DFT results

We ran DFT-PBEsol on fluorite-type PtGa2 (space group Fm-3m) (-3% biaxial strain in the (110) plane, other dimensions held) and found that its electron-phonon resistivity at 300 K is 11 uOhm cm. As measured, unstrained PtGa2 (Fm-3m) has a resistivity of 19.05 μΩ cm (single crystal, 293 K, four-probe).